Calculations on Nb₂La₂O₅Se₂ in No. 139 with DFT-r2SCAN yield a L* (CIELAB colour) of 42, a CIELAB a* of -3, a colour coordinate b* of -12 and a C* (CIELAB color) of 12.

With r2SCAN+U, we obtain for a neutral O-site vacancy (VO) in Al₃ScCo₂O₈ in No. 166 (μ_O at the O-rich limit) a defect formation energy of 6.55 eV.

Calculations on 3R-zirconium(II) chloride with DFT-r2SCAN yield a calculated smallest valence-to-conduction band separation at the same k-point of 1.60 eV.

With DFT-r2SCAN, we obtain for DyTl in Pm-3m a Fermi-level density of states g(EF) in the presence of SOC of 0.68 per eV per atom.

Calculations on Ta4Si3Ge in C2/m with DFT-PBEsol yield a θD^el of 323.4 K.

Calculations on Mg4CdZnO6 in P-3m1 (-0.8% uniaxial strain along [0001]) with DFT-r2SCAN yield a cell volume per atom of 9.9 Å^3/atom.

Calculations on NpTl₂CsCl₈ in No. 2 with DFT-HSE06 yield a calculated smallest valence-to-conduction band separation at the same k-point of 0.57 eV.

Calculations on Ba2SnTe5 in Cm with DFT-HSE06 yield a calculated Eg (with SOC) of 0.00 eV.

With rev-vdW-DF2, we obtain for zircon-type thulium(III) phosphate (remark: without LO-TO splitting) a maximum zone-center phonon frequency (no LO-TO splitting) of 1035 1/cm. Experimentally, TmPO4 (I41/amd) has a highest zone-centre phonon of 1065 cm⁻¹ (single crystal, 295 K, polarised Raman scattering).

Calculations on PtPdCo in No. 12 with DFT-r2SCAN yield a Co 3d projected DOS at the Fermi level (states/eV per Co atom) of 1.06, a Pd 4d projected DOS at the Fermi level (states/eV per Pd atom) of 0.49 and a Pt 5d projected DOS at the Fermi level (states/eV per Pt atom) of 0.52.

Calculations on ScMg₂SbO₆ in No. 146 with DFT-r2SCAN yield a B0 of 172 GPa.

With DFT-r2SCAN, we obtain for Nb₃InO₆ in No. 4 a ΔHf of -2.46 eV atom⁻¹.

With MACE-MPA-0 (machine-learned potential), we obtain for ordered MgS₀.₂₅Se₀.₇₅ in No. 8 a lowest Γ-point phonon frequency excluding acoustic modes (imaginary reported as negative) of 61.20 1/cm.

Calculations on Al₂AuMg in No. 63 with DFT-r2SCAN yield a shortest Au–Al bond length of 2.61 angstrom and a shortest Mg–Au bond length of 2.69 angstrom.

With DFT-HSE06, we obtain for IrMnBr₆ in No. 5 a calculated smallest valence-to-conduction band separation at the same k-point of 0.08 eV.

Calculations on the (001) surface of Pd3CuZn in Cmcm (4.0 Å film) with HISS yield a WF of 5.00 eV.

Calculations on La6Cu3Ni in Amm2 (+1% uniaxial strain along [010], other dimensions held) with DFT-PBEsol (remark: doubtful) yield an average DOS within approximately ±0.2 eV of the Fermi level of 1.105 states/eV per atom.

Calculations on CuV₃P₄O₁₆ in No. 6 with r2SCAN+U yield an energy above the convex hull of 38 meV/atom and a density of 3.60 g/cm^3.

Calculations on La2Ag3In in Fmmm with DFT-r2SCAN yield an absorption cross section per unit volume of a small sphere in water from 400 to 700 nm of 27 μm²/μm³ and an absorption cross section per unit volume of a small sphere in water from 700 to 1350 nm of 5.7 μm²/μm³.

Calculations on Ag₂Ce₂O₂TeS in No. 74 with DFT-r2SCAN yield a maximum site-projected spin moment of 0.942 Bohr magnetons.

Calculations on GaZn₂LiCl₆ in No. 15 with r2SCAN+rVV10 yield a ⟨V_Bader⟩(Li) of 3.8 Å^3, a ⟨V_Bader⟩(Zn) of 12.6 Å^3, a ⟨V_Bader⟩(Ga) of 23.2 Å^3 and a ⟨V_Bader⟩(Cl) of 32.4 Å^3.

With DFT-r2SCAN, we obtain for the 121Sb Mössbauer spectrum of Pd6InSb2 in P-62m an antimony isomer shift referenced to InSb of 0.81 mm/s, an e²qQ for Sb of -7.70 mm/s, a Vzz(Sb) of 17.6 ×10²¹ V/m² and a Sb-site field-gradient asymmetry parameter of 0.00.

With DFT-r2SCAN, we obtain for SnFe₄Nb in No. 216 a stiffness coefficient c11 of 249 GPa, a stiffness coefficient c12 of 117 GPa and a stiffness coefficient c44 of 97.7 GPa.

Calculations on Ba₁₆AsO₁₅ in No. 229 with r2SCAN0 yield a magnetization M of 0.00 μ_B/atom.